Simulation summary

Q: What does r²SCAN and r²SCAN+rVV10 give for C10H16CdN2O4S4 (P-1)?
A: The ε∞ is 2.77, the lattice contribution to the static dielectric constant is 1.66, the refractive index is 1.67, the optical anisotropy Δn is 0.162, the sub-gap reflectivity R is 0.062 and the electronic part of the polarisability (αel) is 34.8 Å³ per formula unit.

Task: estimate the DFT-HSE06 result for BaZn2Si2O7 (Cmcm).
Answer: ε∞ 2.77, refractive index 1.67, optical anisotropy Δn 0.044, sub-gap reflectivity R 0.062 and electronic part of the polarisability (αel) 14.9 Å³ per formula unit

Q: What does DFT-r2SCAN give for TaO2 (I41/a)?
A: The ε∞ is 9.11, the lattice contribution to the static dielectric constant is 21.1, the refractive index is 3.02, the optical anisotropy Δn is 0.046, the sub-gap reflectivity R is 0.252 and the electronic part of the polarisability (αel) is 6.12 Å³ per formula unit.

Task: estimate the DFT-r2SCAN result for Ga7AlAs8 (F-43m).
Answer: ε∞ 11.1, lattice contribution to the static dielectric constant 1.98, refractive index 3.34, optical anisotropy Δn 0.000, sub-gap reflectivity R 0.290 and electronic part of the polarisability (αel) 67.1 Å³ per formula unit

Q: What does DFT-r2SCAN give for CdGe2O5 (P-1)?
A: The ε∞ is 3.88, the lattice contribution to the static dielectric constant is 9.03, the refractive index is 1.97, the optical anisotropy Δn is 0.060, the sub-gap reflectivity R is 0.107 and the electronic part of the polarisability (αel) is 10.5 Å³ per formula unit.

Task: estimate the r²SCAN+U and HSE06 result for Sr2ErMoO6 (P21/c).
Answer: ε∞ 4.48, lattice contribution to the static dielectric constant 22.2, refractive index 2.12, optical anisotropy Δn 0.033, sub-gap reflectivity R 0.128 and electronic part of the polarisability (αel) 17.6 Å³ per formula unit

Task: estimate the PBEsol+U result for ilmenite-type NiMnO3 (R-3).
Answer: ε∞ 7.41, lattice contribution to the static dielectric constant 5.49, refractive index 2.72, optical anisotropy Δn 0.167, sub-gap reflectivity R 0.214 and electronic part of the polarisability (αel) 7.73 Å³ per formula unit

Q: What does r²SCAN and r²SCAN+rVV10 give for InSe (C2/m)?
A: The ε∞ is 7.75, the lattice contribution to the static dielectric constant is 5.52, the refractive index is 2.78, the optical anisotropy Δn is 0.469, the sub-gap reflectivity R is 0.222 and the electronic part of the polarisability (αel) is 9.83 Å³ per formula unit.
Measurements on InSe (layered, R3m) find an electronic permittivity of 7 (along c, reflectivity).

Task: estimate the DFT-HSE06 result for beta-Li2SO4.
Answer: ε∞ 2.16, refractive index 1.47, optical anisotropy Δn 0.008, sub-gap reflectivity R 0.036 and electronic part of the polarisability (αel) 5.42 Å³ per formula unit
In experiments on it, the refractive index is 1.465 (at 589 nm, sodium D line) and the size of the birefringence is 0.01 (at 589 nm).

Q: What does r²SCAN and r²SCAN+rVV10 give for LaSeCl (Pnma)?
A: The ε∞ is 6.34, the lattice contribution to the static dielectric constant is 11.1, the refractive index is 2.52, the optical anisotropy Δn is 0.079, the sub-gap reflectivity R is 0.186 and the electronic part of the polarisability (αel) is 11.5 Å³ per formula unit.

Task: estimate the DFT-HSE06 result for Sr4NF5 (Immm).
Answer: ε∞ 2.72, refractive index 1.65, optical anisotropy Δn 0.092, sub-gap reflectivity R 0.060 and electronic part of the polarisability (αel) 15.9 Å³ per formula unit

Task: estimate the r²SCAN+U and HSE06 result for Ba2SnVO6 (I4/mmm).
Answer: ε∞ 4.77, lattice contribution to the static dielectric constant 23.0, refractive index 2.18, optical anisotropy Δn 0.085, sub-gap reflectivity R 0.138 and electronic part of the polarisability (αel) 17.6 Å³ per formula unit

Q: What does r²SCAN and r²SCAN+rVV10 give for Cs2MgCl4 (Pnma)?
A: The ε∞ is 2.47, the lattice contribution to the static dielectric constant is 4.70, the refractive index is 1.57, the optical anisotropy Δn is 0.016, the sub-gap reflectivity R is 0.050 and the electronic part of the polarisability (αel) is 18.3 Å³ per formula unit.

Q: What does DFT-HSE06 give for Ba2(C3O3N3)(OCN) (P-1)?
A: The ε∞ is 2.97, the refractive index is 1.72, the optical anisotropy Δn is 0.289, the sub-gap reflectivity R is 0.071 and the electronic part of the polarisability (αel) is 18.2 Å³ per formula unit.

Task: estimate the DFT-HSE06 result for Rb3SiF7 (P4/mbm).
Answer: ε∞ 1.97, refractive index 1.40, optical anisotropy Δn 0.007, sub-gap reflectivity R 0.028 and electronic part of the polarisability (αel) 10.6 Å³ per formula unit

Task: estimate the r²SCAN and HSE06 result for NaGdGeO4 (Pnma).
Answer: ε∞ 3.00, lattice contribution to the static dielectric constant 5.74, refractive index 1.73, optical anisotropy Δn 0.045, sub-gap reflectivity R 0.072 and electronic part of the polarisability (αel) 9.52 Å³ per formula unit

Q: What does DFT-r2SCAN give for hexagonal La2O2S?
A: The ε∞ is 4.87, the lattice contribution to the static dielectric constant is 11.2, the refractive index is 2.21, the optical anisotropy Δn is 0.016, the sub-gap reflectivity R is 0.141 and the electronic part of the polarisability (αel) is 13.4 Å³ per formula unit.
In experiments on it, the electronic permittivity is 4.67 and the refractive index is 2.2 (hexagonal, single crystal).

Task: estimate the DFT-HSE06 result for defect chalcopyrite CdIn2Te4.
Answer: ε∞ 8.04, refractive index 2.84, optical anisotropy Δn 0.010, sub-gap reflectivity R 0.229 and electronic part of the polarisability (αel) 41.3 Å³ per formula unit

Task: estimate the DFT-HSE06 result for SrBiO3 (C2/m).
Answer: ε∞ 6.09, refractive index 2.47, optical anisotropy Δn 0.093, sub-gap reflectivity R 0.179 and electronic part of the polarisability (αel) 11.7 Å³ per formula unit

Q: What does DFT-HSE06 give for ZnIn2Te2Se2 (P1)?
A: The ε∞ is 7.48, the refractive index is 2.73, the optical anisotropy Δn is 0.088, the sub-gap reflectivity R is 0.216 and the electronic part of the polarisability (αel) is 34.4 Å³ per formula unit.

Q: What does DFT-HSE06 give for orthorhombic CaCl2 (Pnnm)?
A: The ε∞ is 2.65, the refractive index is 1.63, the optical anisotropy Δn is 0.022, the sub-gap reflectivity R is 0.057 and the electronic part of the polarisability (αel) is 6.94 Å³ per formula unit.
In the lab, it shows a refractive index of 1.605 (hydrophilite, at 589 nm).

Task: estimate the DFT-HSE06 result for BiHfSbO6 (P-31c).
Answer: ε∞ 4.48, refractive index 2.12, optical anisotropy Δn 0.064, sub-gap reflectivity R 0.129 and electronic part of the polarisability (αel) 16.0 Å³ per formula unit

Q: What does DFT-r2SCAN give for Ca3SeS2 (P-3m1)?
A: The ε∞ is 4.77, the lattice contribution to the static dielectric constant is 6.19, the refractive index is 2.18, the optical anisotropy Δn is 0.004, the sub-gap reflectivity R is 0.138 and the electronic part of the polarisability (αel) is 19.2 Å³ per formula unit.

Task: estimate the DFT-HSE06 result for SrZnPF (P4/nmm).
Answer: ε∞ 6.00, refractive index 2.45, optical anisotropy Δn 0.564, sub-gap reflectivity R 0.176 and electronic part of the polarisability (αel) 10.8 Å³ per formula unit